## CuGaS2 (tetragonal, I-42d, Z = 4)
Measured results
unit cell volume: 301.4 Å³, or 18.84 Å³ per atom

## KCo2Se2 (I4/mmm, Z = 2, synchrotron powder diffraction)
Measured results
unit cell volume: 203.6 Å³, or 20.36 Å³ per atom

## CoSn (hexagonal CoSn-type kagome, P6/mmm, 6 atoms per cell, single crystal neutron diffraction)
Measured results
unit cell volume: 102.2 Å³, or 17.03 Å³ per atom

## Sr3Ge2P4 (P21/c, Z = 4, diffraction)
Measured results
unit cell volume: 910.5 Å³, or 25.29 Å³ per atom

## K2ThMo3O12 (C2/c, 72 atoms per cell, 293 K, diffraction)
Measured results
unit cell volume: 1107 Å³, or 15.38 Å³ per atom

## TaCu3Te4 (P-43m, Z = 1, powder, X-ray diffraction)
Measured results
unit cell volume: 208.3 Å³, or 26.04 Å³ per atom

## P2H12C2N2O7 (P-1, Z = 2, diffraction)
Measured results
unit cell volume: 446.3 Å³, or 8.93 Å³ per atom

## LuB4 (tetragonal, P4/mbm, 20 atoms per cell)
Measured results
unit cell volume: 196.7 Å³, or 9.84 Å³ per atom

## NiMn2O4 (spinel, Fd-3m, 56 atoms per cell)
Measured results
unit cell volume: 593.3 Å³, or 10.59 Å³ per atom

## Mo (Im-3m, 2 atoms per cell, X-ray powder camera)
Measured results
unit cell volume: 31.14 Å³, or 15.57 Å³ per atom

## Ca5P3O12F (P63/m, 42 atoms per cell, diffraction)
Measured results
unit cell volume: 526 Å³, or 12.52 Å³ per atom

## Cs2Au2Se3 (C2/c, 28 atoms per cell, diffraction)
Measured results
unit cell volume: 942.4 Å³, or 33.66 Å³ per atom

## BaDy2PdO5 (P4/mbm, 18 atoms per cell, diffraction)
Measured results
unit cell volume: 250.8 Å³, or 13.93 Å³ per atom

## NaMoF6 (Fm-3m, 32 atoms per cell, powder X-ray diffraction)
Measured results
unit cell volume: 550.2 Å³, or 17.19 Å³ per atom

## Cs2NaYbCl6 (cubic double perovskite, Fm-3m, 40 atoms per cell, 300 K, powder X-ray diffraction)
Measured results
unit cell volume: 1215 Å³, or 30.38 Å³ per atom

## UN (Fm-3m, 8 atoms per cell)
Measured results
unit cell volume: 116.9 Å³, or 14.62 Å³ per atom